composition & method & unit cell volume [Å³] \\
\hline
C5H14ClNOS (P-1, Z = 2, 296 K, diffraction) & experiment & 437.6 \\
Rb2SbCl3F2 (P-1, 24 atoms per cell, diffraction) & experiment & 626.9 \\
Yb2Tl (Pnma, Z = 4, diffraction) & experiment & 373.5 \\
In3Se4 (layered rhombohedral, R-3m, hexagonal axes, 21 atoms per cell) & experiment & 538.7 \\
MgNi2P (Pnma, 16 atoms per cell, Guinier X-ray powder diffraction) & experiment & 206.1 \\
Ba6Co25S27 (Pm-3m, Z = 1, diffraction) & experiment & 1010 \\
Al7Cu2Fe (tetragonal, P4/mnc, 40 atoms per cell) & experiment & 597 \\
Sm3S4 (I-43d, 28 atoms per cell, polycrystal, 295 K, powder X-ray diffraction) & experiment & 623.5 \\
Tl2S (R3, hexagonal axes, 81 atoms per cell, X-ray diffraction) & experiment & 2312 \\
U3Sb4 (I-43d, 28 atoms per cell, diffraction) & experiment & 752.3 \\
RbTaO3 (Pm-3m, 5 atoms per cell, 300 K, synchrotron powder XRD) & experiment & 65.99 \\
LiMnBO3 (P-6, 18 atoms per cell, diffraction) & experiment & 182 \\
LaB6 (cubic hexaboride, Pm-3m, Z = 1, 200 K, neutron powder diffraction) & experiment & 71.69 \\
CeTa3O9 (C2/m, Z = 4, diffraction) & experiment & 624.1 \\
AgGaS2 (chalcopyrite, I-42d, 16 atoms per cell) & experiment & 340.2 \\
MoBe12 (ThMn12 type, I4/mmm, 26 atoms per cell, X-ray diffraction) & experiment & 223.8 \\
InFeZn2O5 ((1,2)-type, P63/mmc, 18 atoms per cell) & experiment & 214 \\
NbIr (P4/mmm, Z = 1, diffraction) & experiment & 31.32 \\
HoPO4 (I41/amd, Z = 4, diffraction) & experiment & 284.6 \\
TlLuSe2 (R-3m, hexagonal axes, 12 atoms per cell, powder XRD) & experiment & 331.8 \\
La2NiO4 (Cmce, 28 atoms per cell, diffraction) & experiment & 375 \\
C18H21O6P (P1, 46 atoms per cell, 100 K, diffraction) & experiment & 443.4 \\
EuBN2 (R-3c, hexagonal axes, 72 atoms per cell, 293 K, diffraction) & experiment & 840 \\
TbCuS2 (P21/c, Z = 4, diffraction) & experiment & 296.9 \\
RhF3 (R-3c, hexagonal axes, 24 atoms per cell) & experiment & 280.4 \\
GeTe (NaCl type, Fm-3m, 8 atoms per cell, 873 K) & experiment & 218.2 \\
MnPH7C3NO5 (P21/c, Z = 4, 293 K, diffraction) & experiment & 668.1 \\
Sr5Al9 (R-3m, hexagonal axes, Z = 3, diffraction) & experiment & 1070 \\
CeBiTe (P4/nmm, 6 atoms per cell, single crystal, 298 K, single-crystal X-ray diffraction) & experiment & 188.4 \\
MnCO3 (R-3c, hexagonal axes, Z = 6, diffraction) & experiment & 309.6 \\
ScH2 (cubic, Fm-3m, Z = 4) & experiment & 109.4 \\
Na4Rb6Tl13 (Im-3, 46 atoms per cell, X-ray diffraction) & experiment & 1587 \\